- trigonal Ca₃Se₂Te in P3̄m1, no. 164: r²SCAN entropy at 298.15 K 219.96 J/(mol K)
- tetragonal NiMoTi₂ in P4/mmm, no. 123: PET-OMAD-S (machine-learned potential) entropy at 298.15 K 120.16 J/(mol K)
- trigonal AlGaAsN in P3m1, no. 156: GGA-PBEsol entropy at 298.15 K 99.20 J/(mol K)
- trigonal Al₃Cu₂ in P3̄m1, no. 164: PET-OMAD-S (machine-learned potential) entropy at 298.15 K 140.25 J/(mol K)
- ZrAl2Ga in I4/mmm: PET-OMAD-S (machine-learned potential) entropy at 298.15 K 115.56 J/(mol K)
- NaAlSi in P4/nmm: GGA-PBEsol entropy at 298.15 K 84.63 J/(mol K)
- Pb3SeTe2 in P-3m1: PET-OMAD-S (machine-learned potential) entropy at 298.15 K 331.14 J/(mol K)
- trigonal AlSc₂N₃ in P3̄m1, no. 164: r²SCAN entropy at 298.15 K 83.22 J/(mol K)
- hexagonal Al₂RhTi in P6̄m2, no. 187: PET-OMAD-S (machine-learned potential) entropy at 298.15 K 106.20 J/(mol K)
- wurtzite MgTe: PET-OMAD-S (machine-learned potential) entropy at 298.15 K 78.30 J/(mol K) [lab value: standard entropy 74.5 J/(mol K) (hexagonal, 298 K)]
- hexagonal CoTe in P6₃/mmc, no. 194: GGA-PBEsol entropy at 298.15 K 71.18 J/(mol K)
- rhombohedral As: PET-OMAD-S (machine-learned potential) entropy at 298.15 K 36.15 J/(mol K) [lab value: standard entropy 35.1 J/(mol K) (α (grey), 298.15 K)]
- trigonal Ir₂Pt in P3̄m1, no. 164: r²SCAN entropy at 298.15 K 113.82 J/(mol K)
- hexagonal MoP in P6₃/mmc, no. 194: PET-OMAD-S (machine-learned potential) entropy at 298.15 K 48.04 J/(mol K)
- wurtzite InAs in P63mc: PET-OMAD-S (machine-learned potential) entropy at 298.15 K 79.58 J/(mol K) [lab value: InAs (F-43m): standard entropy 75.5 J/(mol K) (298.15 K, adiabatic calorimetry)]
- tetragonal MgSO₄ in I4₁/amd, no. 141: r²SCAN entropy at 298.15 K 90.66 J/(mol K) [lab value: MgSO4 (orthorhombic): standard entropy 91.6 J/(mol K) (298 K)]